DFT results

DD-RSH-CAM+SOC predicts that PbHgZn2S4 [R3m] has a computed minimum direct energy gap of 2.035 eV.
HSE06 hybrid DFT predicts that InBiO4 [Cmmm] (-0.75% isotropic strain within the (001) plane) has a computed minimum direct energy gap of 1.004 eV, an elastic strain energy of 1.153 meV/atom and a mean biaxial stress (tension positive) of -1.794 GPa.
r2SCAN meta-GGA predicts that NaBaHgBi [F-43m] (+0.5% isotropic strain within the (111) plane) has a computed minimum direct energy gap of 1.067 eV.
HSE06+D3(BJ) gives Sb2SnSe5 [P1] (-0.8% isotropic strain within the (001) plane) a computed minimum direct energy gap of 2.260 eV.
As measured, Cd0.5Zn0.5S0.5Se0.5 (wurtzite, P63mc) has a band gap of 2.45 eV (film, 300 K, optical transmission). HSE06 hybrid DFT gives CdZnSSe [R3m] (+3.38% [1-100]/[0001] shear strain) a computed minimum direct energy gap of 1.793 eV.
DD-RSH-CAM predicts that Ga7AlS8 [P3m1] (ε_[11-20] = +0.5%, uniaxial) has a computed minimum direct energy gap of 3.217 eV.
BEEF-vdW predicts that C8H9N3O2Se2 [P-1] has a computed minimum direct energy gap of 2.405 eV.
DD-r2SCANH gives RbAgSiCl6 [P312] (pressure: 1 GPa) a computed minimum direct energy gap of 6.166 eV and a median optical transition energy of 13.27 eV.
DFT (PBEsol) predicts that CdH12TeO9 [R3] (at 3 GPa) has a computed minimum direct energy gap of 4.281 eV.
DFT (PBEsol) predicts that Pb3O4 [P42/mbc] (ε_[110] = -3.6%, uniaxial) has a computed minimum direct energy gap of 1.167 eV.
DFT-LDA predicts that BaP3 [C2/m] has a computed minimum direct energy gap of 0.659 eV.
DFT (PBEsol) predicts that HfSiO4 [I41/amd] has a computed minimum direct energy gap of 5.761 eV.
DFT-LDA gives Ca4PBiBr2 [P2/m] a computed minimum direct energy gap of 0.584 eV.
B1WC predicts that Cs5AuO2Te [P4/mmm] has a computed minimum direct energy gap of 2.386 eV and a median optical transition energy of 7.292 eV.
HSE06 hybrid DFT predicts that RbScC2O6 [R-3] has a computed minimum direct energy gap of 5.552 eV, a directionally averaged hole effective mass (harmonic mean) of 4.286 m0, an isotropic shear modulus μ (Hill approximation) of 23.51 GPa, a Young's modulus E in the Hill approximation of 60.24 GPa, an elastic modulus C11 of 133.8 GPa and an elastic modulus C12 of 31.78 GPa.
HSEsol gives Ag4Hf2Se5S [Pm] a computed minimum direct energy gap of 1.540 eV and a median optical transition energy of 4.506 eV.
PBEsol+SOC predicts that ZrAuGa [F-43m] (+0.75% uniaxial strain along [001]) has a computed minimum direct energy gap of 0.397 eV.
DD-r2SCANH gives ZnSiN2 [R-3m] a computed minimum direct energy gap of 4.618 eV.
r2SCAN meta-GGA gives ScGaAl2N4 [Cmmm] (ε_[100] = +1.2%, uniaxial) a computed minimum direct energy gap of 2.717 eV.
HSE06 hybrid DFT gives Ba3SrZn3Cl14 [P31m] a computed minimum direct energy gap of 5.495 eV.
HSE12 gives Ag2CuPS4 [I-4] a computed minimum direct energy gap of 3.034 eV and a directionally averaged hole effective mass (harmonic mean) of 0.816 m0.
HSE12s predicts that Zr3GeO8 [I-42m] (+2% isotropic strain within the (110) plane) has a computed minimum direct energy gap of 6.188 eV.
HSE06+D3 predicts that Ge2Sn3S2Se8 [P3m1] (on the lattice of Zr2Sn3S2Se8) has a computed minimum direct energy gap of 1.036 eV.
QSGW gives HP3-SiS2 a computed minimum direct energy gap of 5.104 eV.